Computed values

Q: What does MS2 give for V4C2SnGe in P-6m2 (1 + 1 superlattice) (remark: doubtful: it includes the strain energy of another functional's geometry)?
A: The ΔHf is -0.44 eV per atom.

Q: What does r2SCAN give for monoclinic Gd(HF)(BF4)2F in P21/m?
A: The ΔHf is -3.26 eV per atom.

Q: What does r2SCAN give for Pd6GaSe2 in I4mm?
A: The ΔHf is -0.37 eV per atom.

Task: estimate the r2SCAN result for tetragonal La2Ni3PdAs4 in P-4m2.
Answer: ΔHf -0.95 eV per atom

Q: What does r2SCAN+U give for monoclinic KAcCoO4 in P21/m?
A: The ΔHf is -2.10 eV per atom.

Q: What does r2SCAN give for tetragonal FeRh4AgGa2 in P4/mmm?
A: The ΔHf is -0.39 eV per atom.

Q: What does BLYP give for C15 ZrNi2 (remark: doubtful: it includes the strain energy of another functional's geometry)?
A: The ΔHf is -0.40 eV per atom.

In experiments on CaV2O6 (C2/m), the formation enthalpy is -2329.3 kJ/mol (single crystal, 298 K).
Task: estimate the PBEsol result for monoclinic calcium metavanadate in C2/m.
Answer: ΔHf -2.66 eV per atom

Q: What does vdW-DF-cx give for tetragonal SrRhSi6 in P4/mmm (remark: doubtful: it includes the strain energy of another functional's geometry)?
A: The ΔHf is -0.36 eV per atom.

Task: estimate the PBEsol result for tetragonal YW2Si2C in P4/mmm.
Answer: ΔHf -0.42 eV per atom

Task: estimate the r2SCAN result for BaSr4Mg5 in P4/mmm.
Answer: ΔHf -0.05 eV per atom

Q: What does r2SCAN give for LaCoIn in Pnma?
A: The ΔHf is -0.23 eV per atom.

Q: What does PBEsol give for WNi3 in Pm-3n?
A: The ΔHf is -0.09 eV per atom.

Q: What does r2SCAN+U give for monoclinic SrFe(AsO4)2 in C2/m?
A: The ΔHf is -1.79 eV per atom.

Task: estimate the LDA result for rhombohedral aluminium monoselenide in R-3m.
Answer: ΔHf -0.68 eV per atom

Q: What does rMS-RPBEl give for tetragonal VFeNiPt in P4/mmm (superlattice with 1/1 periodicity) (remark: doubtful: it includes the strain energy of another functional's geometry)?
A: The ΔHf is -0.34 eV per atom.

Q: What does r2SCAN+rVV10 give for monoclinic Cs2Bi2NpS6 in C2/m?
A: The ΔHf is -1.19 eV per atom.

Q: What does r2SCAN give for Ca5Ag4 in P21/c?
A: The ΔHf is -0.27 eV per atom.

In the lab, NiP2 (C2/c) shows a formation enthalpy of -0.4457 eV/atom (powder, thermochemical tables).
Q: What does optB88-vdW give for monoclinic nickel diphosphide in C2/c?
A: The ΔHf is -0.38 eV per atom.

Task: estimate the r2SCAN result for SrCa3Zn in P21/m.
Answer: ΔHf -0.05 eV per atom

As measured, Ag2GeS3 (Cmc21) has a formation enthalpy of -198 kJ/mol (298 K, EMF).
Q: What does r2SCAN give for orthorhombic Ag2GeS3 in Cmc21?
A: The ΔHf is -0.30 eV per atom.

Task: estimate the PBEsol result for hexagonal SrAl in P63/mmc.
Answer: ΔHf -0.17 eV per atom

Task: estimate the r2SCAN+U+rVV10 result for Cs2RbVBr6 in Fm-3m.
Answer: ΔHf -1.65 eV per atom

Q: What does r2SCAN give for tetragonal BaPt4B4 in I4/m?
A: The ΔHf is -0.46 eV per atom.

Task: estimate the r2SCAN result for Ba2HoSbO6 in Fm-3m.
Answer: ΔHf -2.98 eV per atom

In experiments on HfPt (Cmcm), the formation enthalpy is -226 kJ/mol (experimental value quoted from Gachon et al.).
Task: estimate the HSE06, corrected for spin-orbit coupling result for B33 HfPt.
Answer: ΔHf -1.26 eV per atom

Q: What does r2SCAN give for cubic ordered BeTe0.75Se0.25 in P-43m?
A: The ΔHf is -0.55 eV per atom.

Task: estimate the r2SCAN result for WB4 in P63/mmc.
Answer: ΔHf -0.24 eV per atom

Q: What does r2SCAN give for tetragonal Y2ScSn2 in P4/mbm?
A: The ΔHf is -0.79 eV per atom.

Q: What does r2SCAN give for Sc2Re2B2C in C2/m?
A: The ΔHf is -0.60 eV per atom.

Task: estimate the optB88-vdW result for tetragonal La2CoPtC in P4/mmm.
Answer: ΔHf -0.65 eV per atom

Q: What does PBEsol give for orthorhombic ordered Rb0.25K0.75I in Cmmm?
A: The ΔHf is -1.62 eV per atom.